First-principles data

La3VO5(OH)3 (P21/m) by r2SCAN+U => volume per atom 13 Å³ per atom
OsCs2O2F4 (C2/m) by SevenNet-l3i5+D3(BJ) (machine-learned potential) => volume per atom 19 Å³ per atom
Al5CuPo8 (C2) by r2SCAN+rVV10 => volume per atom 33 Å³ per atom
MnPt4Cd3 (Pmmm) by MACE-MPA-0 (machine-learned potential) => volume per atom 17 Å³ per atom
BaTa4O6 (P4/mmm) by DFT-r2SCAN => volume per atom 13 Å³ per atom
Cd3Hg2S4Te (R3m) by DFT-PBEsol => volume per atom 27 Å³ per atom
ZrSi2C3 (Imm2), biaxial ε∥ = -2.4%, (100) plane by DFT-HSE06 => volume per atom 12 Å³ per atom
Y6Sb5Te (C2/m) by r2SCAN+rVV10 => volume per atom 29 Å³ per atom
ZrSn2HfSe8 (P3m1) by rev-vdW-DF2 => volume per atom 26 Å³ per atom
PdPtMnSi (F-43m), at 4 GPa by DFT-PBEsol => volume per atom 14 Å³ per atom
tetragonal NbYO4 (I4_1/a) by DFT-r2SCAN => volume per atom 12 Å³ per atom [lab value: NbYO4 (C2/c): volume = 12.22 Å³/atom (diffraction)]
Ti2WMoSi2Ge6 (C2) by GAM (remark: doubtful: it relaxed to a cell whose proportions differ from the given one's by over 8%) => volume per atom 14 Å³ per atom
Ga2IrCa2 (C2/c) by DFT-r2SCAN => volume per atom 22 Å³ per atom
Ca2Al3GaB4O14 (R3) by MACE-MPA-0 (machine-learned potential) => volume per atom 14 Å³ per atom
RbAg2F7 (C2/c) by DFT-r2SCAN => volume per atom 17 Å³ per atom
Al6NiPt5 (Cmmm) by DFT-PBEsol => volume per atom 14 Å³ per atom